Calculated properties

TiO(SO4) [Pnma], electrons / HSE06 + SOC / Seebeck coefficient at 900 K (doping 1e+18 per cm³) -752 μV/K / Seebeck coefficient at 900 K (doping 1e+19 per cm³) -553 μV/K / Seebeck coefficient at 900 K (doping 1e+20 per cm³) -354 μV/K / Seebeck coefficient at 900 K (doping 1e+21 per cm³) -147 μV/K
monoclinic barium bismuthate [C2/m], [001] axis strained uniaxially by -1.5% / hybrid DFT (HSE06) / lattice constant a 10.58 Å / lattice constant b 6.175 Å / lattice constant c 6.090 Å / density 8.014 g/cm³ / mean distance to the nearest neighbour 2.236 Å / shortest distance from O to its first shell of neighbours 2.101 Å; vs lab value: BaBiO3 (monoclinic distorted perovskite, C2/m): a = 6.182, b = 6.136, c = 8.663 Å (ceramic, 300 K, X-ray powder diffraction, on the paper's own axes); unstrained BaBiO3 (orthorhombic): density 7.88 g/cm³
Ac2CaHfO6 [P21/c] / DFT (r2SCAN) / field gradient Vzz (Ca) 0.61 ×10²¹ V/m² / field gradient's asymmetry (Ca) 0.58 / quadrupole coupling size (Ca) 0.606 MHz / highest NQR line (Ca) 0.125 MHz / field gradient Vzz (Ac) -27.9 ×10²¹ V/m² / field gradient's asymmetry (Ac) 0.17
rhombohedral K2O3Sn2 [R-3m] / hybrid DFT (HSE06) / calculated least direct gap 1.78 eV / calculated band gap with spin-orbit coupling 1.67 eV / density 3.99 g/cm³ / energy above competing phases -46 meV/atom; vs lab value: density 3.98 g/cm³ (rhombohedral)
La2Cu2O5 [Pbam], Co substituting for Cu, 1 in 8 / DFT (r2SCAN) (remark: doubtful: the cells may be in different spin or electronic states, so their differences needn't come from the stated change) / substitution energy -1.45 eV
phosphorus substituted for germanium or silicon at the interface of Si0.5Ge0.5 grown on Si(110), 1.19×10¹⁴ atoms/cm² / DFT (r2SCAN) (remark: the alloy is an ordered stand-in) / segregation energy (from the interior of Si) 0.00 eV / segregation energy (from the interior of Si0.5Ge0.5) -0.03 eV / partition energy (inside Si0.5Ge0.5 less inside Si) 0.03 eV
Ga2Pt3Rh [Pmc21] / DFT (r2SCAN) / electrons per atom (filled shells, Ga 4p) 2.2 / band centre from the Fermi level (filled shells, Ga 4p) -4.57 eV
AuBiOS [Cmme] / hybrid DFT (HSE06) / density of states within about 0.4 eV of the Fermi level 0.024 states/eV per atom
(110)-oriented Cu2GeHgSe3Te surface [Cm], Se-terminated, with Cu beneath / r²SCAN+rVV10 / work function 5.85 eV
Mg2MnNb2O8 [C2/c], at 300 K / r²SCAN+U / cubic forces at classical thermal displacements percent of harmonic 15 / four phonon percent of heat carrying phonons scattering 7 / tunnelling percent of conductivity 13
Si2N2O [Cmc21], O on N's site next to O on N's site / PBE0 / binding energy (positive if they attract) (O_N(+1) + O_N(+1) → O_N–O_N(+2)) -0.86 eV / binding energy (positive if they attract) (O_N(-1) + O_N(-1) → O_N–O_N(-2)) 0.61 eV
CuLu2O14S2Te2 [P-1] / hybrid DFT (HSE06) / calculated least direct gap 4.38 eV / calculated band gap with spin-orbit coupling 4.37 eV
HfTe6Tl2U2 [C2/m] / r²SCAN+rVV10 / calculated band gap 0.00 eV
amorphous La0.6Be0.4O1.3 on GaSb / r²SCAN with hybrid band edges (remark: a learned potential made the glass; this method failed its lab check) / electron barrier 2.536 eV / hole barrier 2.693 eV
AgLiS [Fddd] / DFT (r2SCAN) / energy above hull 0.0 meV/atom / cohesive energy 3.29 eV/atom / density 4.32 g/cm³
K2Ru3O8 [C2/m] / DFT (r2SCAN) / energy of formation -1.32 eV/atom
LiO8Se2Y [I-4] / DFT (r2SCAN) / net moment 0.00 μB/atom
CuMgNi14 [Amm2] / DFT (r2SCAN) / plasma frequency 5.21 eV / rms Fermi velocity 3.35 ×10⁵ m/s / resistivity times mean free path 8.19 ×10⁻¹⁶ Ω m² / lowest plasma frequency 4.84 eV / highest plasma frequency 5.54 eV / resistivity times mean free path along best axis 6.92 ×10⁻¹⁶ Ω m²
BiFS2Sr [P4/nmm], H interstitial defect (H_i) / r²SCAN+rVV10 with HSE06 band edges (remark: By its imaginary polar vibration the perfect crystal would distort at 0 K, and these numbers are for the undistorted form) / transition level above valence band (+1/0) 1.22 eV / transition level below conduction band (+1/0) 0.00 eV
HfZrMo4O16 [C2] / r²SCANh / onset of strong absorption (10 per μm) 4.475 eV / reflectance at 589 nm 15.19 % / refractive index at 589 nm 2.277 / extinction coefficient at 589 nm 0.000 / refractive index at 193 nm 2.120 / extinction coefficient at 193 nm 1.393
ScRh5 [Cmmm] / r²SCAN+rVV10 / shear modulus 118 GPa / Young's modulus 302 GPa
Ti2N (dititanium nitride) [P-3m1] / DFT (r2SCAN) / lattice constant a 2.991 Å / lattice constant c 4.779 Å
Ga2Nb2Ti3 [R-3m] / DFT (r2SCAN) / volume 16.6 Å³/atom
BeSb2Ti6 [P-62m] / DFT (r2SCAN) / resistivity times mean free path along worst axis 66.4 ×10⁻¹⁶ Ω m²